Crystal & Symmetry & Case & experimental value & Functional & Remark & Result \\
\hline
CuGaSnSe4 & I-4 & - & - & DFT-HSE06 & - & calculated minimum direct band gap 1.42 eV \\
rhombohedral AuRhF$_{6}$ & R$\bar{3}$, rhombohedral & - & - & DFT-HSE06 & - & calculated minimum direct band gap 1.48 eV \\
monoclinic C$_{10}$H$_{8}$Cl$_{4}$O$_{6}$Pb & C2/c, monoclinic & - & - & DFT-HSE06 & - & calculated minimum direct band gap 4.68 eV; calculated band gap with SOC 4.60 eV; calculated minimum vertical band gap in the presence of SOC 4.60 eV \\
triclinic C$_{24}$H$_{18}$Cl$_{4}$Mn$_{2}$N$_{12}$ & P$\bar{1}$, triclinic & - & - & r2SCAN+rVV10 & - & calculated minimum direct band gap 1.11 eV \\
tetragonal Tl$_{2}$MoCl$_{6}$ & I4/mmm, tetragonal & - & - & DFT-HSE06 & - & calculated minimum direct band gap 1.51 eV \\
orthorhombic BaGe$_{2}$ & - & - & band gap = 1.0 eV (orthorhombic), density = 5.14 g/cm³ (orthorhombic BaSi2 type) & HSEsol & - & calculated minimum direct band gap 1.01 eV; calculated band gap with SOC 0.88 eV; ρ 5.33 g cm⁻³; decomposition energy (negative if stable) -37 meV per atom \\
monoclinic CdP$_{4}$ & P2$_{1}$/c, monoclinic & - & band gap = 1.0 eV (monoclinic), band gap = 0.91 eV & DFT-HSE06 & - & calculated minimum direct band gap 1.20 eV; calculated band gap with SOC 1.02 eV \\
cubic Li$_{3}$Cu$_{4}$F$_{12}$ & Im$\bar{3}$, cubic & - & - & DFT-HSE06 & - & calculated minimum direct band gap 1.00 eV \\
tetragonal Sr$_{2}$ZnN$_{2}$ & I4/mmm, tetragonal & - & - & DFT-HSE06 & - & calculated minimum direct band gap 1.66 eV; calculated band gap with SOC 1.63 eV \\
tetragonal Ag$_{2}$AlBO$_{4}$ & I$\bar{4}$, tetragonal & - & - & DFT-HSE06 & - & calculated minimum direct band gap 2.87 eV; calculated band gap with SOC 2.44 eV \\
zinc-blende ZnSe & F$\bar{4}$3m, cubic & - & band gap = 2.7 eV (bulk) & DFT-HSE06 & - & calculated minimum direct band gap 2.42 eV \\
EuSb2O6 & P-31m & - & - & DFT-HSE06 & - & calculated minimum direct band gap 0.25 eV \\
NiCr2O7 & P21/c & - & - & r2SCAN+U & - & calculated minimum direct band gap 2.34 eV \\
BaSr(O2)2 & C2/m & - & - & DFT-HSE06 & - & calculated minimum direct band gap 4.71 eV; calculated band gap with SOC 4.71 eV \\
trigonal LiGaSnF$_{6}$ & P312, trigonal & - & - & DFT-HSE06 & - & calculated minimum direct band gap 5.42 eV; calculated band gap with SOC 5.16 eV; calculated minimum vertical band gap in the presence of SOC 5.24 eV \\
monoclinic Y$_{2}$O$_{3}$ & - & - & Y2O3 (Ia-3): band gap = 5.6 eV (approximate) & GW (G₀W₀@r2SCAN) & - & calculated minimum direct band gap 6.46 eV; QP weight at the VBM 0.77; quasiparticle residue at the bottom of the conduction band 0.83; calculated band gap with SOC 6.24 eV; calculated minimum vertical band gap in the presence of SOC 6.46 eV \\
monoclinic ScO$_{2}$ & C2/m, monoclinic & - & - & DFT-HSE06 & - & calculated minimum direct band gap 5.50 eV \\
monoclinic RbTlGeS$_{3}$ & C2/m, monoclinic & - & - & DFT-HSE06 & - & calculated minimum direct band gap 2.96 eV; calculated band gap with SOC 2.52 eV; calculated minimum vertical band gap in the presence of SOC 2.92 eV \\
orthorhombic SrCu$_{2}$GeSe$_{4}$ & Pmn2$_{1}$, orthorhombic & - & - & DFT-HSE06 & - & calculated minimum direct band gap 1.73 eV; calculated band gap with SOC 1.69 eV \\
monoclinic Ti$_{2}$O$_{3}$ & C2/c, monoclinic & - & - & r2SCAN+U & - & calculated minimum direct band gap 0.88 eV \\
monoclinic RaHf(AsO$_{4}$)$_{2}$ & C2/m, monoclinic & - & - & DFT-HSE06 & - & calculated minimum direct band gap 6.07 eV; calculated band gap with SOC 6.04 eV; calculated minimum vertical band gap in the presence of SOC 6.07 eV \\
tetragonal ordered Hg$_{0.5}$Zn$_{0.5}$As$_{2}$ & P4$_{1}$, tetragonal & - & - & DFT-HSE06 & - & calculated minimum direct band gap 1.10 eV \\
monoclinic Ag$_{2}$CdGeTe$_{3}$Se & Cm, monoclinic & - & - & DFT-HSE06 & - & calculated minimum direct band gap 0.61 eV; calculated band gap with SOC 0.44 eV \\
NaCl-type TbN & - & - & - & HSEsol & 4f levels left out & calculated minimum direct band gap 1.00 eV \\
hexagonal Na$_{5}$CuAs$_{2}$ & P6$_{3}$/mmc, hexagonal & - & - & DFT-HSE06 & - & calculated minimum direct band gap 0.93 eV; calculated band gap with SOC 0.85 eV \\
monoclinic C$_{6}$H$_{10}$N$_{2}$Na$_{2}$O$_{10}$S$_{2}$Zn & P2$_{1}$/c, monoclinic & - & - & DFT-HSE06 & - & calculated minimum direct band gap 6.16 eV; calculated band gap with SOC 6.16 eV \\
fluckite CaMn(HAsO$_{4}$)$_{2}$·2H$_{2}$O & - & - & - & DFT-HSE06 & - & calculated minimum direct band gap 4.15 eV \\
Fe2RhBr8 & Cm & - & - & DFT-HSE06 & - & calculated minimum direct band gap 1.56 eV \\
ilmenite (FeTiO$_{3}$) & - & r2SCAN+U relaxed structure & - & HLE17 & - & calculated minimum direct band gap 1.01 eV \\
trigonal Ba$_{3}$Fe$_{2}$WO$_{9}$ & P$\bar{3}$m1, trigonal & - & - & DFT-HSE06 & - & calculated minimum direct band gap 3.79 eV; calculated band gap with SOC 3.65 eV \\
monoclinic LaYO$_{3}$ & P2$_{1}$/m, monoclinic & - & - & GW (G₀W₀@r2SCAN) & - & calculated minimum direct band gap 4.58 eV; QP weight at the VBM 0.76; quasiparticle residue at the bottom of the conduction band 0.85; calculated band gap with SOC 4.58 eV; calculated minimum vertical band gap in the presence of SOC 4.58 eV \\
monoclinic RaSr$_{2}$Mn$_{2}$Si$_{4}$O$_{14}$ & C2, monoclinic & - & - & DFT-HSE06 & - & calculated minimum direct band gap 3.55 eV; calculated band gap with SOC 3.51 eV \\